Simulation summary

## Mo2W3Ta2 (space group R-3m)
DFT (PBEsol) results
density of states within about 0.2 eV of the Fermi energy: 0.402 states/eV per atom
arithmetic mean of the Voigt and Reuss shear moduli: 125.0 GPa
isotropic Young's modulus in the Voigt–Reuss–Hill (VRH) scheme: 326.4 GPa
elastic constant C11: 443.1 GPa
elastic constant C12: 192.0 GPa
elastic constant C13: 208.4 GPa

## hcp Ni (space group P63/mmc), +3% uniaxial strain along [0001]
DFT (PBEsol) results
density of states within about 0.2 eV of the Fermi energy: 1.919 states/eV per atom
mean Fermi speed: 2.251 10⁵ m/s
spin polarization P close to the Fermi level: -82.28 %
maximum atom-resolved spin moment: 0.622 μ_B
total energy per atom referenced to zero strain: 8.403 meV per atom
uniaxial tensile stress (negative in compression): 9.039 GPa
experimental value: unstrained Ni (Fm-3m): ordered moment 0.62 μB (for Ni, neutron scattering)